{"formula": "intermetallic CaIr2Zn3", "sg": "Cmcm, #63", "xc": "r2SCAN", "states at the Fermi level per eV per atom of its element (Ca 3d)": 0.27, "states at the Fermi level per eV per atom of its element (Ir 5d)": 0.66, "states at the Fermi level per eV per atom of its element (Zn 3d)": 0.019}
{"formula": "SrSbF5", "sg": "Pbcm", "xc": "diffusion Monte Carlo on cohesion (with LDA's fixed nodes, against r²SCAN+rVV10)", "correction by diffusion Monte Carlo to the cohesive energy [eV per atom]": -0.14}
{"formula": "Ba2LaCu2TaO8", "sg": "P4/mmm, #123", "xc": "HSE06", "volume [Å³/atom]": 13.6, "observed": "volume = 13.55 Å³/atom (diffraction)"}
{"formula": "ordered Zr0.75Ti0.25O2", "sg": "I-42m, #121", "case": "Mn dopant on a Zr site, crystallographic site 4d, (x, y, z) = (0, 0.5, 0.25)", "xc": "r²SCAN with HSE06 band edges", "transition level above valence band (+3/+2) [eV]": 0.61, "transition level below conduction band (+3/+2) [eV]": 4.52, "transition level above valence band (+2/+1) [eV]": 0.89, "transition level below conduction band (+2/+1) [eV]": 4.24, "transition level above valence band (+1/0) [eV]": 1.44, "transition level below conduction band (+1/0) [eV]": 3.69}
{"formula": "SmSb2O4Cl", "sg": "P4/mmm, #123", "xc": "SOGGA", "volume [Å³/atom]": 15.3}
{"formula": "strontium neptunium bromide (SrNpBr6)", "sg": "R-3, #148", "case": "neptunium-237 Mössbauer spectra", "xc": "r2SCAN", "isomer shift against NpAl2 (Np) [mm/s]": -1}
{"formula": "CsTc3Se4Br2", "sg": "P21/c", "xc": "r²SCAN+rVV10", "electron effective mass [m_e]": 1.60}
{"formula": "AgSbSCl2", "sg": "Cmcm, #63", "xc": "r²SCAN+rVV10", "band centre from the valence band top (filled shells, S 3p) [eV]": -3.68, "electrons per atom (filled shells, Cl 3p)": 5.5, "band centre from the valence band top (filled shells, Cl 3p) [eV]": -3.23}
{"formula": "Sr(SCN)2", "sg": "C2/c, #15", "case": "N self-interstitial, chemical potential limit: equilibrium with host decomposition phases", "xc": "r²SCAN with HSE06 band edges", "formation energy with Fermi level at valence band top (charge -3) [eV]": 13.02}
{"formula": "nickel tungsten oxide (NiWO4)", "sg": "P2/c, #13", "case": "(100) in-plane biaxial strain of +1.5%", "xc": "PBEsol", "remark": "not the ground state", "largest spin moment on one atom [μB]": 1.534, "energy relative to the unstrained cell [meV/atom]": 4.127, "mean in-plane stress, positive in tension [GPa]": 4.238, "observed": "unstrained NiWO4 (P2/c): ordered moment = 2.25 μB (single crystal, for Ni, single-crystal neutron diffraction)"}
{"formula": "Sr2Al3Si", "sg": "Pmm2", "case": "(110) surface", "xc": "r2SCAN", "surface energy [J/m2]": 0.91}
{"formula": "Ba2Pt3AgGa4", "sg": "P-4m2", "xc": "r2SCAN", "elastic constant (C11) [GPa]": 115, "elastic constant (C12) [GPa]": 64.2, "elastic constant (C13) [GPa]": 75.9, "elastic constant (C33) [GPa]": 102, "elastic constant (C44) [GPa]": 29.4, "elastic constant (C66) [GPa]": 5.7}